Computed values

At the DFT (r2SCAN) level, BaTe2O6 (Cmcm) shows a density of 6.12 g cm⁻³, a formation energy with respect to competing phases of -21 meV/atom and an energy of cohesion of 4.30 eV/atom.
According to DFT (r2SCAN), Cs19K5Sn24 (F-43m) has a density of 3.58 g cm⁻³, a formation energy with respect to competing phases of 141 meV/atom and an energy of cohesion of 2.24 eV/atom.
According to hybrid DFT (HSE06), LaZrF7 (P21) has a calculated Eg (direct) of 8.60 eV.
At the PET-MAD-S 1.6+D3(BJ) (machine-learned potential) level, a freestanding sheet of antimony(III) bromide (SbBr3) (C2/m) (layer count 2) shows a cleaving energy of 0.20 J/m2.
According to a calculation of effective masses (r²SCAN on HSE06's structure, without spin-orbit coupling), K2NiF4-type dibarium stannate has an averaged hole mass from the r2SCAN meta-GGA of 2.19 m_0, an electron density-of-states effective mass of 0.40 m_0, a smallest principal value of the conduction-band effective mass tensor of 0.40 m_0, an electron effective mass in the heaviest direction of 0.42 m_0, an energy separation to the next conduction band at the CBM of 1.29 eV and a valence-band DOS effective mass of 5.69 m_0.
At the HSE06+D3 level, KPd2O3 (R-3m) shows a formation energy from the elements of -0.79 eV/atom.
At the MS2 level, GaAlP2 (P3m1) (-0.75% uniaxial strain along [11-20]) shows a mh* (harmonic average over directions) of 0.343 m_0, a ΔE vs. the undeformed cell of 0.526 meV/atom and a uniaxial tensile stress (negative in compression) of -1.072 GPa.
According to VASP (PBE), dilute Ga in Cu (550 °C, +0.4 GPa) (remark: positive pressure is hydrostatic tension) has a binding energy of a vacancy to the solute of 0.128 eV, an impurity–vacancy exchange barrier of 0.469 eV and a log₁₀[D_solute/(cm² s⁻¹)] of -12.52.
According to DFT-PBE, B2 IrAl (Pm-3m) (remark: without LO-TO splitting) has a top zone-centre optical mode of 292 cm^-1.
According to LAK, tetragonal hafnium(II) hydride has a N(E) within ~0.2 eV of EF of 0.176 states/eV per atom.
According to DFT (r2SCAN), ZnCo2S4 (C2/m) has a density of 4.71 g cm⁻³ and an energy of cohesion of 3.74 eV/atom.
At the SevenNet-0 (machine-learned potential) level, a HfNi2Sb(10-10) slab (P63/mmc) (3.7 Å thick film) shows a specific surface energy of 1.84 J/m2.
According to PET-OMAD-S (machine-learned potential), AuCu3-type ScPd3 (remark: without LO-TO splitting) has a top zone-centre optical mode of 212 cm^-1.
According to PET-OMAD-S (machine-learned potential), ordered Ga0.5Al0.5N (P3m1) (under biaxial strain of +2% in the (0001) plane) has an atomic volume of 11.3 Å³ per atom.
According to PBEsol, of the electrons alone, at long wavelengths, dilithium sulfate (Li2SO4) (Fddd) has a refractive index of 1.599 and a n_max − n_min of 0.032. Experiment gives Li2SO4 (P21/c) a refractive index of 1.465 (at 589 nm, sodium D line) and a size of the birefringence of 0.01 (at 589 nm).
At the DFT (r2SCAN) level, Ba3Er4O9 (R3) (remark: 4f moments left out) shows a net magnetization of 0.00 μB per atom.